When Co3PdMn2 (No. 38) is calculated with PBEsol+DMFT, the long-time d-shell moment in the paramagnet (maximum over sites) is 1.929 Bohr magnetons, the largest instantaneous d-shell moment m_inst is 2.760 Bohr magnetons and the m*/m_band is 2.430.
When CrNb2Se4 (No. 12) is calculated with r2SCAN meta-GGA, the volume-normalized absorption cross section of a small nanosphere in water (400–700 nm) is 11 μm²/μm³ and the volume-normalized absorption cross section of a small nanosphere in water (700–1350 nm) is 4.6 μm²/μm³.
We ran PBEsol+SOC on SrMg2Au (No. 63) and found that its ħω_p,a is 4.4 eV, its plasma frequency along the b axis is 3.1 eV and its ωp (E ∥ c) is 3.4 eV.
We ran r2SCAN+rVV10 shifted to the HSE06 gap on CsLi2P (No. 166) and found that its ordinary refractive index at 589 nm is 2.57 and its c-axis refractive index at 589 nm is 2.91.
When C20H24Cd2Cl4N2O4 (No. 2) is calculated with r2SCAN+rVV10, the elastic modulus c44 is 5.2 GPa, the elastic modulus c55 is 5.2 GPa, the elastic modulus c66 is 7.9 GPa, the elastic modulus c14 is 1.4 GPa, the elastic modulus c15 is -1.9 GPa and the elastic modulus c16 is -0.2 GPa.
When Pm-3m TbMg(110) on F-43m ZnS(110) is calculated with r2SCAN+rVV10 (remark: this method failed a lab check: work of separation), the work of separation is 2.03 J/m^2.
We ran DFT (PBEsol) on Ba2Ag (No. 139) and found that its lowest zone-center optical phonon frequency (negative if imaginary) is 54.84 cm-1.
In experiments on MgWO4 (P2/c), the volume is 10.98 Å³/atom (diffraction). We ran r2SCAN meta-GGA on MgWO4 (No. 88) and found that its atomic volume is 10.9 A^3/atom.
When SrAgCuGe2 (No. 119) is calculated with HSE06 hybrid DFT, the lowest zone-center optical phonon frequency (negative if imaginary) is 61.53 cm-1.
We ran r2SCAN meta-GGA on HgTlAlSeTe3 (No. 1) and found that its lowest zone-center optical phonon frequency (negative if imaginary) is 34.41 cm-1.
We ran DFT-LDA on FeCo2Al3 (P4/mmm) (remark: doubtful) and found that its atomic volume is 11.0 A^3/atom.
When MgCu4P3 (No. 123) is calculated with r2SCAN meta-GGA, the number of 3d electrons per copper atom in filled states is 9.7, the occupied Cu 3d band centre relative to EF is -3.75 eV, the number of 3p electrons per phosphorus atom in filled states is 4.3 and the occupied P 3p band centre relative to EF is -4.85 eV.